Compound	Symmetry	System	Theory	Remark	Result	measured
InBrF2	C2/m	-	optB86b-vdW	-	energy of formation -1.96 eV per atom	-
RbYbH3	Pm-3m	-	PBE	-	density 4.72 g/cm³; energy above competing phases 80 meV/atom; cohesive energy 2.19 eV/atom; states at Fermi level 0.36 per eV per atom	-
SnSi	F-43m	-1.5% biaxial strain in the (111) plane	GFN1-xTB (tight binding)	-	energy relative to the unstrained cell 4.048 meV/atom; mean in-plane stress, positive in tension -1.596 GPa	-
ScAuGe	P6_3mc	-	PBEsol	doubtful	density of states within about 0.2 eV of the Fermi level 0.188 states/eV per atom	-
2H-NbS2	P63/mmc	-	r²SCAN+rVV10	-	largest atomic moment 0.42 μB; magnetisation 0.00 T; lead of parallel spins over the best other order -6 meV per magnetic atom	-
LiMnTc2O6	R3	-	r²SCAN+U	-	density 5.62 g/cm³; states at Fermi level 0.206 per eV per atom	-
nickeline (NiAs)	P6_3/mmc	-	PBEsol	-	volume 13.9 Å³ per atom	volume = 14.07 Å³/atom (diffraction)
Ca3WO6	P-31c	-	r²SCAN+U	-	density 4.67 g/cm³; energy above competing phases 38 meV/atom	-
GaAlNAs	P3m1	-1.6% biaxial strain parallel to (0001)	LDA	-	calculated band gap 0.00 eV	-
YB6	Pm-3m	-	r2SCAN	-	lattice constant a 4.089 Å; density 3.734 g/cm³; mean distance to the nearest neighbour 1.824 Å	a = 4.08 Å (CaB6 type), density = 3.7 g/cm³
B2 RuHf	Pm-3m	-	PBEsol	-	volume 16.4 Å³ per atom	volume = 16.90 Å³/atom (diffraction)
TeSe2	C2/m	-	optB86b-vdW	-	energy of formation -0.01 eV per atom	-
Li2SiTeO6	Pnn2	-	HSE06	-	calculated band gap 4.88 eV	-
Fe4Pt5Ni7	Cmm2	Pt-site Ir (IrPt) (site 4 of 4), 20% Ir-doped	vdW-DF-cx	doubtful	net spin moment of the cell 18.57 μB	-
B2NAs	P-4m2	+1.5% uniaxial strain along [110]	PBEsol	without LO-TO splitting	top optical phonon 830 cm⁻¹	-
NaIO4	P21/c	species: O2, start: crystal	r2SCAN	-	mass that it can give off as O2 29.9 %	-